Simulation summary

formula & symmetry & case & measured & method & result \\
\hline
Co2Al5 & P63/mmc & Al and Co on each other's sites, charge: 0 & - & r2SCAN & energy to exchange two nearby atoms 1.89 eV \\
ZrNi$_3$(10-10)/cubic tantalum nitride (100) stack & - & - & - & r2SCAN+rVV10 & work of separation 3.23 J/m²; shortest distance across 1.97 Å; contact potential 1.73 eV \\
GaSiSe & #166 & - & - & r2SCAN+rVV10 & exfoliation energy 16.1 meV/Å²; exfoliation energy 34 meV/atom; layer ionisation energy 5.73 eV; layer electron affinity 3.77 eV \\
beta-copper monoiodide & #164 & - & CuI (F-43m): band gap 3.0 eV; CuI (marshite, F-43m): density 5.6 g/cm³ (given as specific gravity) & HSE06+D3 & calculated least direct gap 2.96 eV; density 6.25 g/cm³ \\
K$_3$BAs$_2$ & #15 & holes & - & r2SCAN + SOC & highest power factor over relaxation time (with a coefficient of at least 100 microvolt per K, 300 K) 4.7 ×10¹⁰ W/(m K² s) \\
Ba$_2$V$_3$O$_9$ (barium vanadium oxide) & #4 & - & - & PBEsol & largest spin moment on one atom 0.713 μB \\
W$_2$MoSe$_6$ (tungsten molybdenum selenide) & #187 & at 2 GPa & - & r2SCAN+D3(BJ) & volume 20.3 Å³/atom \\
CrCmPoO$_6$ & #163 & - & - & r2SCAN & energy above hull 137 meV/atom; cohesive energy 4.98 eV/atom; density 8.25 g/cm³; net moment 0.00 μB per formula unit; formation energy with spin-orbit coupling -1.948 eV/atom \\
platinum(100)/CuMnAs(001) stack & - & - & - & r2SCAN+rVV10 & work of separation 4.93 J/m²; shortest distance across 2.64 Å; contact potential 1.21 eV \\
Ba$_5$AgAu$_2$ intermetallic & #140 & - & - & r2SCAN & formation energy -0.46 eV/atom \\
Fe$_5$Pb intermetallic & #123 & AFM stacking of FM (110) layers & - & PBEsol & density of states within about 0.4 eV of the Fermi level 1.391 states/eV per atom; largest spin moment on one atom 2.090 μB; energy relative to the ferromagnetic start 170.2 meV per Fe atom \\
LaZnAsO & #166 & - & - & r2SCAN & formation energy -2.06 eV/atom \\
coesite (silicon(IV) oxide) & #15 & - & SiO2 (P42/mnm): optical gap 8.75 eV (single crystal, 290 K, optical absorption threshold) & LDA & calculated smallest direct gap 5.847 eV \\
GaNBr & #12 & - & - & rVV10 & formation energy -0.53 eV/atom \\
MgNiF$_6$ (magnesium nickel fluoride) & #148 & - & - & r2SCAN+U & electrons per atom (filled shells, Ni 3d) 7.7; band centre from the valence band top (filled shells, Ni 3d) -3.66 eV; electrons per atom (filled shells, F 2p) 5.6; band centre from the valence band top (filled shells, F 2p) -1.74 eV \\
AgCd$_2$AlTe$_4$ (silver cadmium aluminum telluride) & #121 & - & - & HSE06 & calculated least direct gap 1.77 eV; calculated band gap with spin-orbit coupling 1.53 eV \\